RaCoOsO6 (P312) by r2SCAN+U -> energy above hull 12 meV/atom, density 7.22 g/cm³, formation energy with spin-orbit coupling -1.685 eV/atom
interstitial copper at a graded SiO<sub>2</sub>/Si(110) interface, 1.59×10¹⁴ cm⁻² by hybrid DFT (HSE06) (remark: another sort of site lies lower; a nearly equal site gives another shift; includes band bending; an idealized interface; this method failed its lab check) -> potential step from the dopant (rise of SiO2's bands against Si's) -0.33 eV
Au<sub>2</sub>Se<sub>3</sub>O<sub>10</sub> (Cmc2<sub>1</sub>), sulfur incorporated on the oxygen sublattice, 8b (0.08, 0.04, 0.18), μ<sub>i</sub> set by the competing phases the host would decompose into by r2SCAN+rVV10 with HSE06 band edges -> formation energy with Fermi level in mid gap 6.81 eV
ordered Mg<sub>0.5</sub>Cd<sub>0.5</sub>O (I-42d) by DFT-PBEsol -> bulk modulus 113 GPa
Cd3PtGa3Ge2 (P-62m) by DFT (r2SCAN) -> volume 19.1 Å³ per atom
LiBO<sub>2</sub> (lithium metaborate) (I-42d) by DFT (r2SCAN) -> largest Pockels coefficient 1.03 pm/V, largest n3r 4.82 pm/V, largest n3r over the permittivity along the field 0.49 pm/V
CuNi<sub>2</sub>Ru<sub>2</sub>Fe (C2) by rVV10 (remark: not the ground state) -> density of states within about 0.4 eV of the Fermi level 1.332 states/eV per atom, spin polarisation near the Fermi level 3.19 %, largest spin moment on one atom 1.596 μB
CdCN<sub>2</sub> (cadmium cyanamide) (I-42d), (100) in-plane biaxial strain of +1.5% by hybrid DFT (HSE06) -> volume 17.1 Å³ per atom; vs experiment: unstrained CdCN2 (R-3m): volume 13.10 Å³/atom (diffraction)
Cu<sub>3</sub>NiCo (R3m), (11-20) facet, 7.4 Å thick layer by DFT (r2SCAN) -> magnetic moment 0.46 μB per atom
Ga3AlN4 (P-43m), +1.6% biaxial strain in the (001) plane by PET-OMat-S (machine-learned potential) -> energy relative to the unstrained cell 4.726 meV/atom, mean in-plane stress, positive in tension 4.065 GPa
NdLiGeO<sub>4</sub> (Pbcn), absolute temperature 300 K by DFT (r2SCAN) -> median free path (heat carriers) 35 nm, median speed (heat carriers) 3.1 km/s, median lifetime (heat carriers) 9.4 ps
ZnBa<sub>2</sub>S<sub>3</sub> (Pnma), absolute temperature 600 K by r2SCAN+rVV10 -> cubic forces at classical thermal displacements percent of harmonic 29, four phonon percent of heat carrying phonons scattering 8, tunnelling percent of conductivity 17
4H-silicon carbide, pair made of fluorine incorporated on the carbon sublattice and scandium incorporated on the silicon sublattice by DFT (r2SCAN) -> binding energy (positive if they attract) (F_C(+3) + Sc_Si(-1) → F_C–Sc_Si(+2)) 2.81 eV, binding energy (positive if they attract) (F_C(+2) + Sc_Si(-1) → F_C–Sc_Si(+1)) 2.55 eV, binding energy (positive if they attract) (F_C(+1) + Sc_Si(-1) → F_C–Sc_Si(0)) 1.96 eV, binding energy (positive if they attract) (F_C(0) + Sc_Si(-1) → F_C–Sc_Si(-1)) 1.99 eV
W<sub>2</sub>Sr<sub>3</sub>O<sub>9</sub> (C2/c), fluorine incorporated on the oxygen sublattice, Wyckoff position 8f (0.12, 0.48, 0.91), at the chemical potential limit most favorable to the defect by r2SCAN with HSE06 band edges (remark: further charges may be stable) -> formation energy with Fermi level in mid gap -0.57 eV
BiMg<sub>3</sub>Sb (P-1) by r2SCAN+rVV10 -> nearest neighbours (Mg–Bi) 2.85 Å, nearest neighbours (Mg–Sb) 2.89 Å
Dy<sub>2</sub>O<sub>2</sub>(SO<sub>4</sub>) (dysprosium oxysulfate) (C2/c), mobile holes (h⁺) by r2SCAN+SOC -> Seebeck coefficient at 300 K (doping 1e+18 per cm³) 781 μV/K, Seebeck coefficient at 300 K (doping 1e+19 per cm³) 582 μV/K, Seebeck coefficient at 300 K (doping 1e+20 per cm³) 384 μV/K, Seebeck coefficient at 300 K (doping 1e+21 per cm³) 188 μV/K